First-principles data

Formula; Symmetry; System; Method; Remark; Result; experiment
CdBeS2; I-42d; Li on Be's site; r²SCAN with HSE06 band edges; -; "unpaired-spin count for q = +1 0.00; unpaired-spin count for q = 0 1; unpaired-spin count for q = -1 0.00"; -
FeGa3 (iron trigallide); P4_2/mnm; -; r2SCAN; -; "zz component of the Fe electric-field-gradient tensor in its principal axis system 1.47 ×10²¹ V/m²; EFG asymmetry parameter η at the Fe site 0.11"; -
tetradymite (Bi2Te2S); R-3m; fluorine atom occupying a sulfur lattice site (F(S)); HSE06; further charges may be stable; "(+/0) charge transition level above the VBM 0.78 eV; (+/0) charge transition level below the CBM 0.00 eV"; -
Ag2EuSiS4; I222; -; r2SCAN; -; E_form -1.00 eV/atom; -
Ti2Mn3LiO10; P1; -; r²SCAN+U shifted to the HSE06 gap; -; "photon energy at which the direct absorption coefficient reaches 1 μm⁻¹ 3.49 eV; theoretical absorption threshold measured from the band-gap energy 0.08 eV; photon energy at which the direct absorption coefficient reaches 10 μm⁻¹ 3.52 eV; direct optical absorption coefficient α at λ = 589 nm 0.00 per μm; ideal PCE at 0.5 μm absorber thickness (direct transitions only) 1.3 %"; -
MgSeO4 (magnesium selenate); Pnma; sulfur atom occupying an oxygen lattice site (S(O)), direct coordinates 0.12 0.25 0.79, Wyckoff symbol 4c; r²SCAN with HSE06 band edges; further charges may be stable; emission FWHM at 300 K for electron capture in charge state +1 0.74 eV; -
w-BN; P63mc; -; r²SCAN+rVV10, without spin-orbit coupling, over all directions; -; electron effective mass 0.41 m₀; -
Aea2 Si2CN4(100) on Im-3m Ta(100); -; -; r²SCAN+rVV10; this method missed its lab check; "static dielectric constant κ of the film's parent bulk crystal perpendicular to the interface 5.17; optical permittivity ε_opt of the film material (bulk crystal, along the film normal) 2.85"; -
CdBeGe2As4; I-42m; -; r2SCAN; -; E_form -0.15 eV/atom; -
Ta3PuCs2O12; R-3m; -; r²SCAN+U; -; "theoretical smallest direct gap 1.55 eV; theoretical electronic band gap Eg with SOC included 1.33 eV"; -
Ca3As2P; P-62m; La substituting for Ca (site 2 of 2), 1 in 18; SOGGA11; doubtful: it includes the strain energy of another functional's geometry; substitution energy E_sub -0.88 eV; -
ZnBa2SbSe5; Cmc2_1; -; r²SCAN+rVV10; -; theoretical E_gap 0.00 eV; -
GaPr2; Pnma; -; r2SCAN; -; "single-crystal elastic constant C44 19.7 GPa; single-crystal elastic constant C55 16.5 GPa; single-crystal elastic constant C66 20.3 GPa"; -
Sc8Si3Te4S; R-3m; -; r2SCAN; -; "average net Bader charge per Sc atom 1.59 e; average net Bader charge per Si atom -1.99 e; average net Bader charge per Te atom -1.31 e; average net Bader charge per S atom -1.55 e"; -
VZn2N3; Cmc2_1; nickel atom occupying a zinc lattice site (Ni(Zn)); HSE06; -; "(+/0) charge transition level above the VBM 0.57 eV; (+/0) charge transition level below the CBM 1.77 eV"; -
PbSnO3 (lead metastannate); P4/mbm; -; HSE06; -; theoretical E_gap 2.96 eV; PbSnO3 (Fd-3m): band gap = 2.8 eV (powder, UV-vis diffuse reflectance)
TaW2ReS8; Cm; -; vdW-DF3-opt2; -; barrier height for layer gliding 2.32 meV/Å²; -
Ge2In2STe4; P-3m1; on the lattice of Sn2In2STe4; HSE06; -; theoretical E_gap 0.32 eV; -
ordered Ba0.5Sr0.5SnSe2; P2/m; -; r²SCAN+rVV10; has imaginary modes; "softest phonon mode frequency (negative if unstable) -38 1/cm; ω_max 183 1/cm; highest zone-center longitudinal optical phonon frequency 183 1/cm"; -
CaCu2Ga2; I4/mmm; -; r2SCAN; -; DOS at the Fermi level 0.45 per eV per atom; -
double perovskite strontium aluminum tantalate; -; -; r2SCAN; -; "average QTAIM atomic volume of Sr 15.3 Å^3; average QTAIM atomic volume of Al 3.2 Å^3; average QTAIM atomic volume of Ta 8.7 Å^3; average QTAIM atomic volume of O 12.6 Å^3"; -
SnPbAt4; P2/m; -; r²SCAN+rVV10; -; "electron occupation of the 6s subshell per lead atom 2.0; mean energy of the filled lead 6s states measured from the valence band edge -7.71 eV; electron occupation of the 6p subshell per lead atom 1.7; mean energy of the filled lead 6p states measured from the valence band edge -3.09 eV; electron occupation of the 5s subshell per tin atom 2.0; mean energy of the filled tin 5s states measured from the valence band edge -5.76 eV"; -
Al5Ru6Si; Cmmm; -; r2SCAN; -; "average QTAIM atomic volume of Ru 20.4 Å^3; average QTAIM atomic volume of Al 4.8 Å^3; average QTAIM atomic volume of Si 10.6 Å^3"; -
PbCu2SiS4; P3221; -; r2SCAN; -; "hole effective mass in the ab plane 0.96 m₀; c-axis hole mass mh,c 3.1 m₀"; -